Computed values

Q: What does r²SCAN+rVV10 give for Ca1 In4 Se8 Sn1 [R3m]?
A: The ΔHf is -0.8 eV atom⁻¹.

Task: estimate the DFT-r2SCAN result for F8 In1 Na2 Pu1 [Pmmm].
Answer: ΔHf -3.3 eV atom⁻¹

Q: What does DFT-r2SCAN give for C2 Hf8 O1 [C2/m]?
A: The ΔHf is -0.9 eV atom⁻¹.

Task: estimate the DFT-r2SCAN result for Au1 Ca6 Pt2 [Immm].
Answer: ΔHf -0.7 eV atom⁻¹

Q: What does DFT-r2SCAN give for Al2AsSb [P-4m2]?
A: The ΔHf is -0.4 eV atom⁻¹.

Q: What does r²SCAN+SOC give for Nb1 Pd1 [Pmma]?
A: The ΔHf is -0.3 eV atom⁻¹.

Task: estimate the PET-OMat-S (machine-learned potential) result for Ca1 Ni2 Si1 [R3̄m].
Answer: ΔHf -0.5 eV atom⁻¹

Q: What does DFT-r2SCAN give for La2NiCuGe4 [Amm2]?
A: The ΔHf is -0.7 eV atom⁻¹.

Task: estimate the DFT-r2SCAN result for Sn3 Sr2 Zn1 [Pmm2].
Answer: ΔHf -0.5 eV atom⁻¹

Task: estimate the MS2 result for marcasite-type iron diselenide.
Answer: ΔHf -0.5 eV atom⁻¹
Experimentally, it has a formation enthalpy of -108.7 kJ/mol, or -0.3755 eV/atom (powder, 298.15 K, assessed thermochemical data).

Q: What does DFT-r2SCAN give for a random substitutional alloy of HfRh₀.₇₃₃Co₀.₂₆₇ [Pm3̄m]?
A: The ΔHf is -0.8 eV atom⁻¹.

Q: What does SevenNet-l3i5 (machine-learned potential) give for Ga1 Ge2 Sb1 [I4̄2d]?
A: The ΔHf is 0.0 eV atom⁻¹.

Q: What does rVV10 give for Cu1 Rh1 Ti6 [I4/mmm] (remark: doubtful: it includes the strain energy of another functional's geometry)?
A: The ΔHf is -0.2 eV atom⁻¹.

Q: What does DFT-PBEsol give for Ba1 Ge2 Zn2 [I4/mmm]?
A: The ΔHf is -0.4 eV atom⁻¹.

Task: estimate the r²SCANh result for NaAlTiO4 [Pmc21].
Answer: ΔHf -3.1 eV atom⁻¹

Q: What does DFT-r2SCAN give for Ca1 La9 Y2 [P4/mmm]?
A: The ΔHf is 0.0 eV atom⁻¹.

Task: estimate the DFT-r2SCAN result for Ir1 Pd8 Pt2 [C2/m].
Answer: ΔHf 0.0 eV atom⁻¹

Task: estimate the BEEF-vdW result for Ag1 Cu7 [P4/mmm] (remark: doubtful: it includes the strain energy of another functional's geometry).
Answer: ΔHf 0.1 eV atom⁻¹

Q: What does r²SCAN+rVV10 give for C₁₈H₁₅N₃O₄ [P1̄]?
A: The ΔHf is -0.2 eV atom⁻¹.

Q: What does DFT-r2SCAN give for Ge3 W4 [P4/nmm]?
A: The ΔHf is 0.1 eV atom⁻¹.

Task: estimate the DFT-r2SCAN result for Al1 Co2 Sn2 [P3̄m1].
Answer: ΔHf -0.1 eV atom⁻¹

Q: What does DFT-r2SCAN give for SrMg7Zn56O64 [Cm]?
A: The ΔHf is -1.8 eV atom⁻¹.

Task: estimate the r²SCAN+U result for Fr1 Mo1 O8 S2 [P3̄].
Answer: ΔHf -1.9 eV atom⁻¹

Q: What does r²SCAN+U give for F9 Mg1 Ni2 Tl3 [P3̄m1]?
A: The ΔHf is -2.5 eV atom⁻¹.

Task: estimate the DFT-r2SCAN result for Na2CuRhF8 [P-1].
Answer: ΔHf -2.2 eV atom⁻¹

Q: What does DFT-PBEsol give for Hf2ZrRu3Fe3Si3 [Imm2]?
A: The ΔHf is -0.6 eV atom⁻¹.

Task: estimate the DFT-r2SCAN result for Ca1 Cu1 Ga1 [Imm2].
Answer: ΔHf -0.4 eV atom⁻¹

Q: What does r²SCAN+rVV10 give for Hg2 S4 Tl2 Zn1 [Ibam]?
A: The ΔHf is -0.4 eV atom⁻¹.

Task: estimate the rMS-RPBEl result for Hf2NiGa3 [R-3m].
Answer: ΔHf -0.5 eV atom⁻¹

Q: What does DFT-r2SCAN give for YIrIn4Ga [P4/mmm]?
A: The ΔHf is -0.5 eV atom⁻¹.

Task: estimate the LAK result for Ge2Si [Imma] (remark: doubtful: it includes the strain energy of another functional's geometry).
Answer: ΔHf 0.0 eV atom⁻¹

Q: What does DFT-HSE06 give for H6 Li1 Na2 Rh1 [P3̄m1]?
A: The ΔHf is -0.5 eV atom⁻¹.